Computed values

| Crystal | Space group | System | Method | Bulk modulus [GPa] | experimental value |
|---|---|---|---|---|---|
| PrAlSi | I4₁md | - | PBE | 83 | - |
| Na₂V₄O₁₁ | C2/m | - | r²SCAN+rVV10 | 77 | - |
| SrAg2Si2 | I4/mmm | - | PET-OMAD-S (machine-learned potential) | 78 | - |
| LaNi₂P₂ | I4/mmm | - | r2SCAN | 101 | - |
| TaVC2 | R3m | - | PET-OMat-S (machine-learned potential) | 199 | - |
| Ti2RhCu | P4mm | - | PET-OMat-S (machine-learned potential) | 145 | - |
| TiTaCu2 | P4/mmm | - | PBEsol | 175 | - |
| Mo₄TcGeB₂ | I4/mcm | - | r2SCAN | 275 | - |
| zinc-blende ZnSe | F4̄3m | - | LDA | 72 | bulk modulus = 62.4 GPa |
| Heusler ScCu₂Ga | - | - | PBEsol | 120 | - |
| ScTiCr₂B₆ | Amm2 | without spin polarization | r2SCAN | 257 | - |
| Be₃P₂ | I4̄2d | without spin polarization | r2SCAN | 93 | - |